First-principles data

| formula | space group | case | measured | theory | remark | maximum zone-center phonon frequency (no LO-TO splitting) [1/cm] |
|---|---|---|---|---|---|---|
| PbSSeSn | R3m | at 4.5 GPa | - | r2SCAN | without LO-TO splitting | 202 |
| Bi2O3 | Ia-3 | - | - | r2SCAN | without LO-TO splitting | 506 |
| Ca6GaInO2 | Fm-3m | at 2 GPa | - | HSE06 | without LO-TO splitting | 348 |
| NaAg4Cl5 | I4/mmm | -0.75% uniaxial strain along [001] | - | GFN1-xTB (tight binding) | without LO-TO splitting | 236 |
| AlGa2Mo3Sb3 | Fmm2 | -1.6% biaxial strain in the (100) plane | - | PET-OMAD-S (machine-learned potential) | without LO-TO splitting | 340 |
| CsZnTlF4 | I4mm | - | - | LDA | without LO-TO splitting | 408 |
| CaGeNi2Si | P4/nmm | - | - | MACE-MPA-0 (machine-learned potential) | without LO-TO splitting | 305 |
| CsI6Ta | C2/c | - | - | r²SCAN+rVV10 | without LO-TO splitting | 178 |
| β-Li3O4P | - | - | highest zone-centre phonon = 1093 cm⁻¹ (powder, infrared absorption) | r2SCAN | without LO-TO splitting | 1058 |
| Au4SnSb | P4mm | - | - | PBEsol | without LO-TO splitting | 132 |
| MnO6P2 | C2/c | - | - | r²SCAN+U | without LO-TO splitting | 1322 |
| TiW3 | Immm | - | - | HSE06 | without LO-TO splitting | 307 |
| KrCl2 | P42/mnm | - | - | vdW-DF3-opt2 | without LO-TO splitting | 500 |
| Zr4PtZn | Cmmm | - | - | PBEsol | without LO-TO splitting | 219 |
| Co2Cu2NiPt | P4/mmm | +1% biaxial strain in the (001) plane, other dimensions held | - | PBEsol | without LO-TO splitting | 269 |
| S2Sb2Se | R-3m | - | - | r²SCAN+rVV10 | without LO-TO splitting | 280 |